First-principles data

| crystal | space group | system | theory | remark | result | expt. |
|---|---|---|---|---|---|---|
| NdTeCl | P4/nmm | - | r2SCAN with spin–orbit coupling | The undoped crystal's own electrons and holes change the coefficient by 10 μV/K or more up to 10¹⁸ per cm³ at 600 K and up to 10¹⁹ at 900 K, and the second set's often at heavier doping and lower temperature too. Those values hang on the gap, and on giving electrons and holes the same relaxation time. r2SCAN usually makes a gap too narrow. In the DFT code and without spin-orbit coupling, HSE06 gives these bands a gap of 1.00 eV | undoped Seebeck coefficient α at 300 K (scattering rate ∝ DOS) -60 uV/K; undoped Seebeck coefficient α at 600 K (scattering rate ∝ DOS) -135 uV/K; undoped Seebeck coefficient α at 900 K (scattering rate ∝ DOS) -158 uV/K | - |
| hexagonal Zn(0001) deposited on orthorhombic Ag3AsS4(010) | - | - | r2SCAN+rVV10 | - | shortest interatomic distance across the interface 2.43 Å; potential step due to the interface dipole -0.838 eV | - |
| NaGeSbTe3 | P3m1 | - | Boltzmann equation in r2SCAN+rVV10 | - | fractional contribution of intermode tunnelling to κph at T = 300 K from the phonon Boltzmann equation in r2SCAN 25.12 %; κL,max/κL,min at 300 K (r2SCAN, BTE) 1.90; κ_lat along the lowest-conductivity axis (T = 300 K, BTE, r²SCAN) 0.58 W/mK; mean relative phonon linewidth at 300 K (BTE, r2SCAN) 5.32 %; direction-averaged lattice thermal conductivity κL at 300 K from dispersion-corrected r2SCAN 0.926 W/mK | - |
| Pd5ZnAl2 intermetallic | Cmmm | - | r2SCAN+rVV10 | doubtful: it includes the strain energy of another functional's geometry | ΔEf -0.74 eV atom⁻¹ | - |
| calcium lanthanum niobium oxide (CaLa2Nb2O9) | I4/mmm | - | DFT-PBEsol | - | average volume per atom 13.6 Å^3/atom | - |
| rubidium vanadium chloride (Rb3VCl7) | P4/mbm | - | r2SCAN+U+rVV10 | - | Nv at 300 K 4.4e+20 cm⁻³; splitting between the top valence band and the next same-spin band 0.00 eV; energy distance to the opposite-spin VBM 0.12 eV | - |
| AgZnGaSe3 | Cm | holes | HSE06 with spin–orbit coupling | - | (S²σ/τ)_max at T = 300 K 13 ×10¹⁰ W/(m K² s); (S²σ/τ)_max at T = 600 K 24 ×10¹⁰ W/(m K² s); (S²σ/τ)_max at T = 900 K 33 ×10¹⁰ W/(m K² s) | - |
| potassium sodium niobium oxide (K3NaNb4O12) | Im-3m | under biaxial strain of -2.4% in the (111) plane | M11 | - | calculated direct gap Eg,dir 8.348 eV | - |
| NaLiBaGeS4 | I-4 | - | DFT-HSE06 | - | calculated band gap 3.54 eV | - |
| Sc2HfGa6 intermetallic | P6/mmm | - | DFT-r2SCAN | - | K0 101 GPa | - |
| Pt3Ni intermetallic | P4/mmm | - | WC | - | density of states N(E) averaged over approximately EF ± 0.2 eV 1.469 states/eV per atom; avg. Fermi velocity vF 3.328 10⁵ m/s; spin polarization around the Fermi energy -17.23 %; maximum site-projected spin moment 0.755 Bohr magnetons | - |
| barium strontium copper silicide (BaSrCuSi) | R3m | - | r2SCAN+rVV10 | - | average Ba Bader charge 0.96 e; average Sr Bader charge 0.75 e; average Cu Bader charge -0.57 e; average Si Bader charge -1.13 e | - |
| tin monoselenide | Pbca | - | DFT-r2SCAN | - | average volume per atom 29.6 Å^3/atom | SnSe (Fm-3m): volume 27.27 Å³/atom (diffraction) |
| Fe2Sb3 | R-3c | +1.5% biaxial strain in the (0001) plane | SevenNet-0 (machine-learned potential) | doubtful: it relaxed to a cell whose proportions differ from the given one's by over 8% | average volume per atom 20.0 Å^3/atom | - |
| marcasite ruthenium diphosphide | - | - | HSEsol | - | calculated minimum vertical gap between the valence and conduction bands 1.81 eV | - |
| HfTeS | P3m1 | - | r2SCAN+rVV10 | - | imaginary dielectric function ε2 (interband only) at 3 eV 4.6; imaginary dielectric function ε2 (interband only) at 5 eV 8.1 | - |
| Cs2CrOBr5 | I4mm | - | CHGNet 0.3.0 (machine-learned potential) | - | K0 10 GPa | - |
| calcium iron nitride (Ca2FeN2) | C2/m | (001)-oriented surface, Ca-terminated, with N beneath, from the bulk band edges | DFT-HSE06 | - | E_vac − E_VBM 2.92 eV | - |
| ZrCu12 | I4/mmm | - | DFT-r2SCAN | - | nearest-neighbour Cu–Cu distance 2.35 Å; dNN(Zr–Cu) 2.94 Å | - |
| manganese thiocyanate | C2/m | - | r2SCAN+rVV10 shifted to the HSE06 gap | - | direct absorption edge (α = 1 μm⁻¹) 3.91 eV; calculated E_onset − Eg 0.21 eV; direct absorption edge (α = 10 μm⁻¹) 3.96 eV; 589 nm absorption coefficient due to k-conserving transitions 0.00 per μm; maximum theoretical PV efficiency for a 0.5-micrometer-thick absorber (direct absorption only) 0.1 % | - |
| CuAu-ordered Ga2SbAs | - | - | HSE06 with spin–orbit coupling | - | intrinsic a-axis conductivity normalised by the relaxation time τ at 300 K 6.2e-05 ×10¹⁸ per Ω m s; intrinsic a-axis conductivity normalised by the relaxation time τ at 600 K 0.020 ×10¹⁸ per Ω m s; intrinsic a-axis conductivity normalised by the relaxation time τ at 900 K 0.20 ×10¹⁸ per Ω m s; intrinsic electrical conductivity in the c direction divided by the relaxation time at 300 K 5.7e-05 ×10¹⁸ per Ω m s; intrinsic electrical conductivity in the c direction divided by the relaxation time at 600 K 0.019 ×10¹⁸ per Ω m s; intrinsic electrical conductivity in the c direction divided by the relaxation time at 900 K 0.19 ×10¹⁸ per Ω m s | - |
| barium lanthanum manganese oxide (BaLa2MnO6) | Cm | - | r2SCAN+U | - | calculated density 5.89 g/cm3 | - |
| K2TeBr2Cl4 | I4/m | - | r2SCAN+rVV10 | - | m* of holes parallel to the (001) plane 2.7 m₀; m*h,∥c 0.79 m₀ | - |
| RbTlCuAuI4 | C2 | uniaxially strained by +1% along [100] | DFT-HSE06 | - | strain energy 0.175 meV/atom; uniaxial tensile stress (negative in compression) 0.114 GPa | - |